Simulation summary

With r2SCAN, we obtain for Ba2Mg(BO3)2 [R-3m] a ρ of 5.05 g/cm³, an energy relative to competing phases of -41 meV per atom and an atomisation energy per atom of 6.22 eV/atom.
With PET-OMAD-S+D3(BJ) (machine-learned potential), we obtain for BAl₂P₃ [Imm2] an average lattice thermal conductivity at 300 K of 67.05 W/(m·K) and an average lattice thermal conductivity of the isotopically pure crystal at 300 K of 67.44 W/(m·K).
With r2SCAN+U+rVV10, we obtain for Mn₄AsCl₅ [P1̄] a largest local moment of 4.45 Bohr magnetons, a magnetic polarization J of 0.00 T and a magnetic energy difference ΔE = E_other − EFM (lowest-energy other order) of -45.2 meV per magnetic atom.
With PBE+D3(BJ), we obtain for a sheet of NbOI₂ [C2] (2 layers thick) a cleaving energy of 0.30 J/m2.
With PBE, we obtain for rocksalt BaSe [Fm3̄m] a formation energy of -2.08 eV/atom. Experiment gives it a formation enthalpy of -378.7 kJ/mol (powder, 298.15 K, aqueous solution calorimetry).
With r2SCAN, we obtain for BaLaMnFeO6 [F-43m] an average volume per atom of 11.9 A^3/atom.
Calculations on cubic BP ([110], [001] shear strain component = +1.12%) with r2SCAN+D4 yield a theoretical lowest direct band-gap energy E_dir of 3.511 eV. In experiments on BP (F-43m), the smallest direct gap is 4.25 eV (film, photo- and electroreflectance).
With PBEsol, we obtain for Pb3Ti3WO12 [R3] an average volume per atom of 17.6 A^3/atom.
Calculations on Sc₈B₂C₃ [R3̄m] with r2SCAN yield a formation energy of -0.57 eV/atom.
With rev-vdW-DF2, we obtain for a sheet of ordered WS₁.₅Se₀.₅ [Cm] (1L nanosheet) a cleaving energy of 0.43 J/m2.
Calculations on C [Fd-3m] (at 3 GPa) with GW (G0W0 from PBE) yield a theoretical band-gap energy of 5.58 eV. As measured, C (diamond, Fd-3m) at ambient pressure has a band gap of 5.48 eV (CVD).
With r2SCAN+rVV10, we obtain for RuTe₂ [P2₁/m] an average volume per atom of 24.3 A^3/atom. In experiments on RuTe2 (Pnnm), the volume is 22.66 Å³/atom (diffraction).
Calculations on BaPbZrSnO₆ [Pmmm] with MACE-MPA-0 (machine-learned potential) yield a formation energy of -2.45 eV/atom.
With r2SCAN+rVV10, we obtain for cubic BaF2 [Fm-3m] (-3% biaxial strain in the (111) plane) an energy relative to the unstrained structure of 13.21 meV per atom and an average in-plane stress (tensile positive) of -3.425 GPa.
Calculations on CoBe4Al [F-43m] with PBE yield a theoretical band-gap energy of 0.47 eV.
Calculations on LiYbO₂ [I4₁/amd] with r2SCAN yield a ρ of 7.35 g/cm³, an energy relative to competing phases of 15 meV per atom and an atomisation energy per atom of 5.23 eV/atom.
With PBEsol, we obtain for RuMoN [I4̄m2] an average volume per atom of 11.5 A^3/atom.
Calculations on CdS [P6₃mc] with PET-OMAD-S (machine-learned potential) yield a shear modulus (VRH average) of 16.40 GPa, a Young's modulus E in the Hill approximation of 45.10 GPa, an elastic tensor component C11 of 83.62 GPa, an elastic tensor component C12 of 52.94 GPa, an elastic tensor component C13 of 43.94 GPa and an elastic tensor component C33 of 93.60 GPa. In experiments on CdS (hexagonal, P63mc), the shear modulus is 15 GPa (polycrystal, 293 K) and the Young's modulus is 42 GPa (polycrystal, 293 K).
With r2SCAN, we obtain for LiZnTa4O12 [Cmmm] a ρ of 7.92 g/cm³, an energy relative to competing phases of 80 meV per atom, an atomisation energy per atom of 6.57 eV/atom and a density of states at the Fermi level of 0.42 per eV per atom.
Calculations on cubic BAs [F4̄3m] (under uniaxial strain of +1.5% in the [111] direction) with SCAN yield an electron effective mass m* of 0.30 m_e.
With r2SCAN, we obtain for V₆Ir₆Be₂Ge₅ [P3m1] a ρ of 10.59 g/cm³ and an atomisation energy per atom of 5.66 eV/atom.
With EAM (force field), we obtain for TiTaW₂ [P4/mmm] a bulk modulus B0 of 219 GPa.
Calculations on SnSSe [P63mc] with HSE06@PBE yield a theoretical lowest direct band-gap energy E_dir of 1.578 eV.
Calculations on LaHBr₂ [P6₃/mmc] with r2SCAN+D3 yield a ρ of 4.86 g/cm³ and an energy relative to competing phases of -44 meV per atom.